TiWGe4 (space group F222); PBEsol+DMFT; electronic specific heat coefficient C_el/T 5.976 mJ/(mol K²)
La5Ga2Sn2 (space group Cmce); r²SCAN; distance to the convex hull 59 meV atom⁻¹; cohesive energy of the solid 4.28 eV per atom; density of states at the Fermi energy 0.64 per eV per atom; unrenormalized Sommerfeld coefficient γ_0 13.59 mJ/(mol K²); density 6.17 g/cm3; ΔE_f with SOC -0.740 eV per atom
DyPd2In (space group Fm-3m); PBEsol+DMFT; electronic specific heat coefficient C_el/T 4.900 mJ/(mol K²)
NiRh6Ir2 (space group P-1); r²SCAN; distance to the convex hull 54 meV atom⁻¹; cohesive energy of the solid 5.69 eV per atom; density of states at the Fermi energy 1.30 per eV per atom; unrenormalized Sommerfeld coefficient γ_0 27.63 mJ/(mol K²); density 14.4 g/cm3; ΔE_f with SOC 0.027 eV per atom
Sc2HfRh9 (space group P4/mmm); r²SCAN; distance to the convex hull 0.0 meV atom⁻¹; cohesive energy of the solid 5.97 eV per atom; density of states at the Fermi energy 0.92 per eV per atom; unrenormalized Sommerfeld coefficient γ_0 26.0 mJ/(mol K²); density 11.12 g/cm3; ΔE_f with SOC -0.686 eV per atom
Mg2Ni3Zn (space group P6_3/mmc); r²SCAN; distance to the convex hull 1 meV atom⁻¹; cohesive energy of the solid 3.35 eV per atom; density of states at the Fermi energy 0.69 per eV per atom; unrenormalized Sommerfeld coefficient γ_0 9.72 mJ/(mol K²); density 5.99 g/cm3
Tl2EuP2S7 (space group P-1); r2SCAN+rVV10; distance to the convex hull 1 meV atom⁻¹; cohesive energy of the solid 3.78 eV per atom; density of states at the Fermi energy 0.35 per eV per atom; unrenormalized Sommerfeld coefficient γ_0 10.0 mJ/(mol K²); density 4.73 g/cm3; ΔE_f with SOC -0.779 eV per atom
RuCoRh (space group Pmm2); PBEsol+DMFT; electronic specific heat coefficient C_el/T 17.499 mJ/(mol K²)
Ba13Bi11O36 (space group P-1); r²SCAN; distance to the convex hull 2 meV atom⁻¹; cohesive energy of the solid 4.60 eV per atom; density of states at the Fermi energy 0.13 per eV per atom; unrenormalized Sommerfeld coefficient γ_0 18.6 mJ/(mol K²); density 7.71 g/cm3; ΔE_f with SOC -1.944 eV per atom
AuAgSe4 (space group P2/c); PET-OMAD-S (machine-learned potential); lowest ω_opt(Γ) (< 0 if imaginary) 52.89 cm-1; mean linear expansion coefficient α at 300 K 17.78 ppm/K; Grüneisen coefficient at a temperature of 300 K 1.208; isobaric heat capacity at 300 K 146.88 J/(mol K); S_298.15 247.32 J/(mol K)
Zr2Zn (space group I4/mmm); r²SCAN; distance to the convex hull 18 meV atom⁻¹; cohesive energy of the solid 4.48 eV per atom; density of states at the Fermi energy 0.94 per eV per atom; unrenormalized Sommerfeld coefficient γ_0 6.69 mJ/(mol K²); density 6.72 g/cm3
Li2MnBr4 (space group Cmmm); r2SCAN+U; heat capacity at 50 K and constant volume 72.1 J/(mol K); heat capacity at 100 K and constant volume 128.1 J/(mol K); heat capacity at 200 K and constant volume 159.6 J/(mol K); heat capacity at 298 K and constant volume 167.3 J/(mol K); heat capacity at 600 K and constant volume 172.9 J/(mol K); heat capacity at 1000 K and constant volume 174.3 J/(mol K)
Ba2PtH6 (space group Cmce); r²SCAN; heat capacity at 50 K and constant volume 50.4 J/(mol K); heat capacity at 100 K and constant volume 69.3 J/(mol K); heat capacity at 200 K and constant volume 92.7 J/(mol K); heat capacity at 298 K and constant volume 119.7 J/(mol K); heat capacity at 600 K and constant volume 172.8 J/(mol K); heat capacity at 1000 K and constant volume 199.8 J/(mol K)
W9C4 (space group R32); r²SCAN; distance to the convex hull 119 meV atom⁻¹; cohesive energy of the solid 7.85 eV per atom; density of states at the Fermi energy 0.39 per eV per atom; unrenormalized Sommerfeld coefficient γ_0 11.8 mJ/(mol K²); density 17.06 g/cm3; ΔE_f with SOC 0.031 eV per atom
Zr6VNiO2 (space group Amm2); PBEsol+DMFT; electronic specific heat coefficient C_el/T 37.74 mJ/(mol K²)
Sc4PtZn2Ga (space group R-3m); r²SCAN; distance to the convex hull 0.0 meV atom⁻¹; cohesive energy of the solid 4.18 eV per atom; density of states at the Fermi energy 0.48 per eV per atom; unrenormalized Sommerfeld coefficient γ_0 9.12 mJ/(mol K²); density 6.57 g/cm3; ΔE_f with SOC -0.730 eV per atom
VTeS (space group C2/m); r2SCAN+DMFT at 600 K with a fixed double counting; minimum of the magnetic-ion character at the VBM and at the CBM (DMFT, 0 if gapless or if the gap is set by a wide band) 0.00 %; electronic heat capacity coefficient by DMFT 12.36 mJ/(mol K²)
KNa2CuO2 (space group I4mm); r²SCAN; heat capacity at 50 K and constant volume 37.8 J/(mol K); heat capacity at 100 K and constant volume 80.4 J/(mol K); heat capacity at 200 K and constant volume 117.0 J/(mol K); heat capacity at 298 K and constant volume 131.4 J/(mol K); heat capacity at 600 K and constant volume 144.0 J/(mol K); heat capacity at 1000 K and constant volume 147.6 J/(mol K)
Ag6InSb (space group Pmm2); r²SCAN; distance to the convex hull 59 meV atom⁻¹; cohesive energy of the solid 2.77 eV per atom; density of states at the Fermi energy 0.27 per eV per atom; unrenormalized Sommerfeld coefficient γ_0 5.04 mJ/(mol K²); density 9.71 g/cm3; ΔE_f with SOC -0.003 eV per atom
SrGaC (space group C2/m); r²SCAN; distance to the convex hull 37 meV atom⁻¹; cohesive energy of the solid 4.43 eV per atom; density of states at the Fermi energy 0.24 per eV per atom; unrenormalized Sommerfeld coefficient γ_0 1.68 mJ/(mol K²); density 4.21 g/cm3
ordered CoIn0.2Al0.8 (space group P4/mmm); PBEsol+DMFT; electronic specific heat coefficient C_el/T 3.216 mJ/(mol K²)
DyFeB4 (space group Pbam); r²SCAN; distance to the convex hull 0.0 meV atom⁻¹; density of states at the Fermi energy 0.20 per eV per atom; unrenormalized Sommerfeld coefficient γ_0 2.82 mJ/(mol K²); density 7.59 g/cm3; net magnetisation without the 4f contribution 0.00 μB per formula unit
enargite-type Cu3SbS4; r²SCAN; vib. entropy (50 K) 32.8 J/(mol K); vib. entropy (100 K) 92.8 J/(mol K); vib. entropy (200 K) 192.8 J/(mol K); vib. entropy (298 K) 263.2 J/(mol K); vib. entropy (600 K) 396.8 J/(mol K); vib. entropy (1000 K) 497.6 J/(mol K); vs lab value: Cu3SbS4 (I-42m): standard entropy 298 J/(mol K) (298 K, EMF)
Ca2Ag2Sn (space group C2/c); r²SCAN; distance to the convex hull 7 meV atom⁻¹; cohesive energy of the solid 3.12 eV per atom; density of states at the Fermi energy 0.24 per eV per atom; unrenormalized Sommerfeld coefficient γ_0 2.80 mJ/(mol K²); density 5.57 g/cm3; ΔE_f with SOC -0.487 eV per atom
Ta2Mn3Fe (space group P63/mmc), double counting: fixed, bands: pbesol, kelvin: 600; PBEsol+DMFT at 600 K with a fixed double counting; minimum of the magnetic-ion character at the VBM and at the CBM (DMFT, 0 if gapless or if the gap is set by a wide band) 0.00 %; electronic heat capacity coefficient by DMFT 40.8 mJ/(mol K²)
SrFe(PO4)F2 (space group P2_1/c); r2SCAN+U; vib. entropy (50 K) 13.5 J/(mol K); vib. entropy (100 K) 48.6 J/(mol K); vib. entropy (200 K) 120.6 J/(mol K); vib. entropy (298 K) 180.0 J/(mol K); vib. entropy (600 K) 309.6 J/(mol K); vib. entropy (1000 K) 416.7 J/(mol K)
Zr5Bi (space group Cmmm); r²SCAN; distance to the convex hull 54 meV atom⁻¹; cohesive energy of the solid 5.28 eV per atom; density of states at the Fermi energy 0.99 per eV per atom; unrenormalized Sommerfeld coefficient γ_0 13.98 mJ/(mol K²); density 7.89 g/cm3; ΔE_f with SOC -0.142 eV per atom
KTaO3 (space group R-3); r2SCAN, harmonic, at constant volume; harmonic vibrational heat capacity at 298 K calculated with r2SCAN 97.0 J/(mol K); vs lab value: KTaO3 (Pm-3m): heat capacity 100 J/(mol K) (powder, 303.15 K, differential scanning calorimetry)
K2Li14Zr3O14 (space group Immm); r²SCAN; heat capacity at 50 K and constant volume 63 J/(mol K); heat capacity at 100 K and constant volume 195 J/(mol K); heat capacity at 200 K and constant volume 455 J/(mol K); heat capacity at 298 K and constant volume 604 J/(mol K); heat capacity at 600 K and constant volume 756 J/(mol K); heat capacity at 1000 K and constant volume 799 J/(mol K)
Ba4LuIr3O12 (space group R-3m); r²SCAN; distance to the convex hull 0.0 meV atom⁻¹; cohesive energy of the solid 5.64 eV per atom; density of states at the Fermi energy 0.37 per eV per atom; unrenormalized Sommerfeld coefficient γ_0 17.4 mJ/(mol K²); density 8.61 g/cm3; ΔE_f with SOC -2.257 eV per atom
Co21Ga2B6 (space group Fm-3m), external pressure of 2 GPa; PBEsol+DMFT; electronic specific heat coefficient C_el/T 216.19 mJ/(mol K²)
ordered Hf0.8Zr0.2Mn (space group P4/mmm); PBEsol+DMFT; electronic specific heat coefficient C_el/T 19.318 mJ/(mol K²)